compound  space group  system  theory  remark  result  experiment
Li2InAsS4  #74  -  r2SCAN  -  calculated E_gap 1.46 eV  -
C3H8N10O4  #2  -  r2SCAN+rVV10  -  elastic constant C45 -1.5 GPa; elastic constant C46 1.2 GPa; elastic constant C56 -4.0 GPa  -
Ti2NbIn  #123  -  r2SCAN  -  imaginary part of the interband dielectric function at 0.5 eV 49; imaginary part of the interband dielectric function at 0.75 eV 32; imaginary part of the interband dielectric function at 1 eV 32; imaginary part of the interband dielectric function at 1.25 eV 21; imaginary part of the interband dielectric function at 1.5 eV 22; imaginary part of the interband dielectric function at 2 eV 25  -
SrLa2O4  Cmcm  -  HSE06  -  calculated minimum direct energy gap 4.09 eV; calculated energy gap including spin-orbit interaction 4.05 eV  -
LaBiAl2O6  #146  +2% biaxial strain in the (0001) plane  r2SCAN  without LO-TO splitting  top zone-centre optical mode 716 cm^-1  -
Ag3Ge5P6  #217  -  r2SCAN  -  average volume per atom 19.9 Å³ per atom  volume 19.64 Å³/atom (diffraction)
Y5Sn3  #193  (10-11) facet, outermost layer Y, subsurface Sn  r2SCAN  -  electron work function 3.09 eV  -
In4SnTe7  #7  start: r²SCAN, carriers: electrons  G0W0 from r2SCAN, with spin-orbit coupling where it matters, averaged at 300 K, over all directions  -  mean G₀W₀ electron effective mass 0.32 m_e  -
dialuminum trisulfide  #9  at 300 K  r2SCAN  -  median mean free path (MFP) of heat-conducting phonons 80 nm; median vg (heat carriers) 2.9 km/s; median lifetime of heat-carrying phonons 24 ps  -
MgSc6SiO12  R-3  -  r2SCAN  -  shear modulus G 89 GPa; E-modulus 229 GPa  -
Sr5TaN4F2  #38  -  r2SCAN  -  elastic constant C44 18.9 GPa; elastic constant C55 25.9 GPa; elastic constant C66 31.1 GPa  -
Nb4CoSi  #124  -  r2SCAN  -  critical temperature Tc (Coulomb pseudopotential μ* = 0.10) 8.2 K; critical temperature Tc (Coulomb pseudopotential μ* = 0.16) 4.5 K  -